With DFT (PBEsol), we obtain for CuTlSe2 [I-42d] a unit-cell edge length a of 5.846 Å, a c-axis lattice parameter of 11.79 Å, a crystallographic density D_x of 7.022 g/cm³ and an average distance from each atom to its closest neighbor of 2.468 Å. Experiment gives it a = 5.83, c = 11.6 Å (chalcopyrite, 298 K) and a density of 7.11 g/cm³ (chalcopyrite, low-temperature form). With DFT (PBEsol), we obtain for antifluorite lithium sulfide (at 5 gigapascals) a unit-cell edge length a of 5.473 Å, a crystallographic density D_x of 1.861 g/cm³, an average distance from each atom to its closest neighbor of 2.370 Å, a shortest Li–neighbor distance in the first coordination shell of 2.370 Å, a longest center-to-vertex distance in the Li coordination polyhedron of 2.370 Å and a relative volume variation of -9.368 %. As measured, Li2S (Fm-3m) at ambient pressure has a density of 1.66 g/cm³ (given as specific gravity). As measured, Li2S (cF12, Fm-3m) at ambient pressure has a = 5.72 Å. With DFT (r2SCAN), we obtain for gold(I) sulfide [Pn-3m] a unit-cell edge length a of 5.276 Å, a crystallographic density D_x of 9.634 g/cm³ and an average distance from each atom to its closest neighbor of 2.285 Å. In experiments on it, a = 5.021 Å (diffraction) and the density is 11 g/cm³ (cubic, 298 K). Calculations on Ga3PAsSb [P3m1] with DFT (PBEsol) yield a unit-cell edge length a of 4.057 Å and a c-axis lattice parameter of 9.966 Å. Calculations on ScCuS2 [P3m1] with DFT (PBEsol) yield a unit-cell edge length a of 3.702 Å, a c-axis lattice parameter of 5.917 Å, a crystallographic density D_x of 4.081 g/cm³, an average distance from each atom to its closest neighbor of 2.324 Å, a shortest S–neighbor distance in the first coordination shell of 2.247 Å and a longest center-to-vertex distance in the S coordination polyhedron of 2.527 Å. When it is measured, a = 3.733, c = 6.098 Å (diffraction). With DFT (PBEsol), we obtain for beryllium [P6₃/mmc] a unit-cell edge length a of 2.261 Å, a c-axis lattice parameter of 3.551 Å, a crystallographic density D_x of 1.903 g/cm³ and an average distance from each atom to its closest neighbor of 2.204 Å. Experiment gives it a = 2.285, c = 3.585 Å (hexagonal) and a density of 1.83 g/cm³ (fiber). With DFT (PBEsol), we obtain for a (100) film of VO2 (about 11 Å thick) a unit-cell edge length a of 2.806 Å, a lattice parameter b of 4.540 Å, an average distance from each atom to its closest neighbor of 1.842 Å and a separation of the outermost nuclei along the surface normal of 11.02 Å. With DFT (r2SCAN), we obtain for defect chalcopyrite CdGa2Se4 [I-4] a unit-cell edge length a of 5.814 Å and a c-axis lattice parameter of 10.81 Å. In experiments on it, a = 5.743, c = 10.756 Å (structure refinement). With DFT (r2SCAN), we obtain for sodium hexafluoroantimonate [Fm-3m] (under uniaxial strain of +3% in the [111] direction) a unit-cell edge length a of 8.288 Å, a crystallographic density D_x of 3.023 g/cm³ and an average distance from each atom to its closest neighbor of 1.937 Å. In the lab, unstrained NaSbF6 (NaSbF6 type, cubic, Fm-3m) shows a = 8.184 Å. With DFT (PBEsol), we obtain for ordered Ta₀.₅Nb₀.₅Mo [Fm-3m] a unit-cell edge length a of 6.390 Å, a crystallographic density D_x of 11.86 g/cm³ and an average distance from each atom to its closest neighbor of 2.767 Å. With DFT (PBEsol), we obtain for titanium molybdenum carbide (TiMoC) [I4₁md] a unit-cell edge length a of 4.219 Å, a c-axis lattice parameter of 8.507 Å, a crystallographic density D_x of 6.836 g/cm³ and an average distance from each atom to its closest neighbor of 2.032 Å. With DFT (r2SCAN), we obtain for alpha-GeTe [R3m] (+1.6% biaxial strain in the (0001) plane) a unit-cell edge length a of 4.254 Å, a c-axis lattice parameter of 10.84 Å, a crystallographic density D_x of 5.874 g/cm³, an average distance from each atom to its closest neighbor of 2.839 Å, a shortest Ge–neighbor distance in the first coordination shell of 2.839 Å and a longest center-to-vertex distance in the Ge coordination polyhedron of 3.289 Å. In the lab, unstrained GeTe (R3m) shows a density of 6.14 g/cm³. In the lab, unstrained GeTe (rhombohedral, R3m) shows a = 4.17, c = 10.71 Å.